First-principles data

2H delafossite AlAgO2 | LDA | computed E_gap 1.49 eV [lab value: AlAgO2 (Pna21): band gap 2.83 eV]
Na2KP3O9 (#2), vacant oxygen site (Va_O), 2i position, fractional coordinates 0.26, 0.58, 0.87 | HSE06 (remark: further charges may be stable; From another starting structure this defect rearranged the whole cell, so a lower form exists, its energies are upper limits, and its levels may be wrong) | (+1/+2) thermodynamic transition level above the valence band edge 1.89 eV | (+1/+2) thermodynamic transition level below the conduction band edge 5.27 eV | (0/+1) thermodynamic transition level above the valence band edge 1.91 eV | (0/+1) thermodynamic transition level below the conduction band edge 5.24 eV
Zn4Se3S (R3m) | r2SCAN+U, scaled to measurement | Mn²⁺ luminescence energy from r2SCAN+U 2.25 eV
tin selenide SnSe (#87) | HSE06 | computed minimum direct band gap 1.792 eV [lab value: SnSe (orthorhombic (GeS-type, Pnma)): smallest direct gap 1.07 eV (single crystal, 20 K, photoreflectance)]
2H-WSe2 (P63/mmc), -3% uniaxial strain along [11-20] | rev-vdW-DF2 | min. optical phonon freq. at Γ (imag. as negative) 22.85 cm^-1 | mean κ_lat (T = 300 K) 36.78 W/(m·K) | lattice thermal conductivity κ_⊥ (normal to c) at 300 K 54.07 W/(m·K) | c-axis lattice thermal conductivity at 300 K 2.186 W/(m·K) | mean κ_lat of the monoisotopic crystal at T = 300 K 39.73 W/(m·K) [lab value: unstrained WSe2 (P63/mmc): thermal conductivity 40 W/(m K) (in the basal plane, 295 K, time-domain thermoreflectance), thermal conductivity 2.45 W/(m K) (along c, 295 K, time-domain thermoreflectance)]
strontium magnesium copper silicide SrMgCuSi2 (#119) | r2SCAN | R(450 nm) 44 % | R(550 nm) 41 % | R(633 nm) 43 % | R(650 nm) 43 %
titanium indium oxide Ti3InO (#63) | r2SCAN | K_0 141 GPa
copper cadmium tin sulfide Cu2CdSn3S8 (#166) | the study of doping limits (r2SCAN, against HSE06's band edges) | n-type doping limit below the conduction band minimum -0.16 eV | p-type Fermi-level pinning energy above the valence-band maximum 0.69 eV
strontium gold nitride Sr2AuN (#11), (010) slab, slab thickness = 7.8 Å | LDA | surface electron affinity 3.09 eV
C8H14O4 (#14) | r2SCAN+rVV10 shifted to the HSE06 gap | E_onset (direct absorption, α = 1/μm) 5.69 eV | computed excess of the optical onset over the energy gap 0.72 eV | E_onset (direct absorption, α = 10/μm) 6.36 eV | direct optical absorption coefficient α at λ = 589 nm 0.00 per μm | ideal solar cell efficiency for a 0.5 μm thick absorber with direct absorption only 0.0 %
Na3InV2O8 (C2/m) | r2SCAN | E above hull 0.0 meV/atom | atomisation energy per atom 5.06 eV atom⁻¹ | ρ_calc 3.71 g/cm3
ScPt (Cmcm) | r2SCAN | DOS at the Fermi level (SOC included) 0.72 per eV per atom | cohesive energy per atom with spin-orbit coupling (SOC) 5.83 eV atom⁻¹